PdFe8Pt3 [P2/m] by r2SCAN → lowest optical phonon frequency at Γ (imaginary shown as negative) 19.09 cm^-1
C3H9Br2N [P21/c, no. 14] by r2SCAN+rVV10 → volume per atom 11.0 Å³/atom [measured: volume = 11.78 Å³/atom (296 K, diffraction)]
SrZrV2O8 [C2/m, no. 12], free carriers (electrons) by r2SCAN + SOC → peak relaxation-time-normalized power factor at 300 K 6.1 ×10¹⁰ W/(m K² s), peak relaxation-time-normalized power factor at 600 K 13 ×10¹⁰ W/(m K² s), peak relaxation-time-normalized power factor at 900 K 18 ×10¹⁰ W/(m K² s)
Ca2CeO4 [Pbam, no. 55] by r2SCAN → hole mass parallel to the c-axis 4.2 m_e, a-axis hole effective mass 4.3 m_e, hole effective mass along the b axis 4.5 m_e